Computed values

Crystal  Space group  System  Method  Computed Eg (direct) [eV]  expt.
MgO  Fm-3m  -1.2% biaxial strain in the (001) plane  r²SCAN+D3(BJ)  6.032  unstrained MgO (rocksalt, Fm-3m): band gap 7.67 eV (direct)
ordered In0.5Ga0.5AlO3  Cm  -  HSE06@PBE  4.488  -
3C-SiC  F-43m  +1% uniaxial strain along [110]  revPBE+D3(BJ)  4.472  unstrained SiC (cubic, F-43m): smallest direct gap 6.0 eV (300 K)
rock-salt BaTe  Fm-3m  -  GW (G0W0 from PBE)  2.917  -
Ba2ZrTiO6  Amm2  +1.12% shear strain between [010] and [100]  GLLB-SC  5.239  -
SnO2  P3221  -  HSE06@PBE  3.429  SnO2 (rutile, P42/mnm): band gap 3.8 eV (powder, UV-vis-NIR diffuse reflectance)
SiCO4  C2  at 5 GPa  GGA-PBEsol  4.711  -
anatase TiO2  -  -  HSE  3.993  smallest direct gap 3.5 eV (anatase)
alpha-AlF3  R-3c  fixed GaF3 cell  HSE06@PBE  9.765  unstrained AlF3 (R-3c): band gap 11.0 eV (approximate value)
NaSbF6  Fm-3m  uniaxial strain ε = +3% along [111]  HSE06@PBE  7.693  -
AlBNP  P3m1  uniaxial strain ε = +1% along [11-20]  GW (G0W0 from PBE)  2.294  -
sulvanite Cu3NbSe4  -  -  GGA-PBEsol  1.788  smallest direct gap 2.45 eV (powder, optical absorption)
HfSi2O6  C222  at 2 GPa  GGA-PBEsol  5.238  -
alpha-quartz SiO2  -  -1% equibiaxial strain in (0001)  HSE06@PBE  8.011  unstrained SiO2 (P42/mnm): optical gap 8.75 eV (single crystal, 290 K, optical absorption threshold)
MgGeO3  R-3c  -  HSE06@PBE  4.354  MgGeO3 (Pbca): optical gap 5.68 eV (polycrystal, 295 K, diffuse reflectance)
zinc-blende AlAs  F-43m  -1.6% uniaxial strain along [001]  GW (G0W0 from PBE)  2.925  unstrained AlAs (F-43m): smallest direct gap 3.13 eV (Gamma-Gamma)